Simulation summary

Hg4As2O7 [Pnma] was studied in r²SCAN, where its electron density-of-states effective mass equals 0.32 m₀, its effective DOS Nc (T = 300 K) equals 4.5e+18 cm^-3, its spacing of the two lowest CBs equals 0.30 eV, its effective mass of holes equals 0.86 m₀, its density of states effective mass of holes equals 1.1 m₀ and its VB effective density of states at room temperature equals 2.7e+19 cm^-3. Bi2In4S9 [P-3c1] was studied in r²SCAN, where its average phonon frequency of the Bi atoms equals 78 cm⁻¹, its average phonon frequency of the In atoms equals 109 cm⁻¹ and its average phonon frequency of the S atoms equals 216 cm⁻¹. Within r²SCAN, SnGeBi4Se8 [R3m] is found to have an electron effective mass m* of 0.37 m₀. Zr3As2O3 [Cmcm] was studied in HSE06 (remark: doubtful: it includes the strain energy of another functional's geometry), where its formation energy from the elements equals -2.12 eV atom⁻¹. CaTa3ON5 [Cmcm] was studied in HSE06, where its calculated lowest direct bandgap equals 2.16 eV, its bandgap calculated with spin–orbit coupling (SOC) equals 1.81 eV, its ρ_calc equals 9.09 g/cm^3 and its decomposition energy (negative if stable) equals 66 meV per atom. Within HSE06, the (111) surface plane of beta-tin selenide (SnSe termination above SnSe, from the bulk band edges) is found to have a surface IP of 4.63 eV. As measured, SnSe (orthorhombic (GeS-type, Pnma)) has a surface ionisation energy of 4.92 eV ((100) face, XPS secondary cut-off). Within PBEsol, Sc3Ni2Ga [P4/mmm] is found to have a formation energy from the elements of -0.55 eV atom⁻¹. Within MACE-MPA-0 (a learned potential that was trained on PBE), at its own relaxed structure and not DFT's, Na2O2 (sodium peroxide) [P-62m] is found to have a formation energy from the elements of -1.03 eV atom⁻¹. As measured, it has a formation enthalpy of -1.31 eV/atom (298 K). Pb2MgCl6 [P4_2/mnm] was studied in r2SCAN+rVV10, where its electron density-of-states effective mass equals 3.4 m₀, its effective DOS Nc (T = 300 K) equals 1.5e+20 cm^-3, its spacing of the two lowest CBs equals 0.00 eV, its effective mass of holes equals 1.8 m₀, its density of states effective mass of holes equals 4.4 m₀ and its VB effective density of states at room temperature equals 2.3e+20 cm^-3. P4/nmm SrHBr(001) on Pnnm RuAs2(101) was studied in r2SCAN+rVV10, where its work of separation (WoS) equals 0.477 J m-2, its shortest distance across the interface equals 2.76 Å and its dipole-induced potential shift at the interface equals -0.542 eV. Within HSE06, Tl3Bi(PO4)2 [P-3m1] is found to have a calculated energy gap of 4.64 eV. AgAl2Si2As5 [P2_1] was studied in r²SCAN, where its ρ_calc equals 4.39 g/cm^3, its decomposition energy (negative if stable) equals 47 meV per atom and its E_coh per atom equals 3.64 eV atom⁻¹. Sr3Rh4Sb4 [I-43m] was studied in r²SCAN, where its principal component of the electric field gradient at the antimony site equals -15.1 ×10²¹ V/m², its electric field gradient asymmetry η at the antimony nucleus equals 0.00, its absolute value of eQV_zz/h at the antimony nucleus equals 198 MHz and its highest-frequency Sb NQR line equals 59.4 MHz. Within r²SCAN, Pt2SbAs [P3m1] is found to have an average volume per atom of 21.4 Å^3/atom. Within SevenNet-l3i5 (machine-learned potential), Ti3Ir2NiAl2Si [Amm2] is found to have an average volume per atom of 14.3 Å^3/atom. Sc3SiN [P4/mbm] was studied in MS-B86bl, where its formation energy from the elements equals -1.07 eV atom⁻¹. RbCrUO6 [P2_1/c] was studied in r2SCAN+U (remark: One compound that might be among its lowest competing phases, Rb2Cr2U2O17 (space group P2_1/c, with 92 atoms in its primitive cell), went uncalculated, so the energy above the hull may be too low), where its energy above the hull (EAH) equals 0.0 meV per atom. Sr2MnS3 [Pnma] was studied in r²SCAN, where its maximum phonon wavenumber equals 336 cm⁻¹, its arithmetic mean of the phonon frequencies equals 173 cm⁻¹, its Debye temperature θD from the average phonon frequency equals 332 K, its maximum phonon gap width Δω_max equals 11 cm⁻¹, its vibrational energy at 0 K equals 32.2 meV per atom and its heat capacity per unit mass at constant volume and 298 K equals 0.429 J/(g K). La3Sb5O12 [I-43m] was studied in r²SCAN, where its shear modulus equals 38 GPa and its modulus of elasticity equals 94 GPa. W_i in cation-ordered wurtzite Zn3WN4 (in equilibrium with the host's decomposition products) was studied in r2SCAN with HSE06 band edges, where its charge-state +2 formation energy (EF at the VB maximum) equals 2.80 eV and its charge-state +1 formation energy (EF at the VB maximum) equals 4.94 eV. Within r2SCAN+rVV10, TlSO2Br [Pmmn] is found to have a formation energy from the elements of -1.02 eV atom⁻¹. BaCo2SbAs [I4mm] was studied in PET-OMat-S (machine-learned potential), where its lowest optical phonon frequency at Γ (imaginary shown as negative) equals 91.64 cm⁻¹. HfZrIn [P4/nmm] was studied in PET-OMat-S (machine-learned potential), where its lowest optical phonon frequency at Γ (imaginary shown as negative) equals 64.27 cm⁻¹. orthorhombic Ag2SO4 [Fddd] was studied in r2SCAN with spin–orbit coupling, where its conductivity-to-relaxation-time ratio (undoped, a direction, 900 K) equals 0.00032 ×10¹⁸ per Ω m s, its σbb/τ at zero doping and T = 900 K equals 0.00033 ×10¹⁸ per Ω m s and its intrinsic electrical conductivity in the c direction divided by the relaxation time at 900 K equals 0.00041 ×10¹⁸ per Ω m s.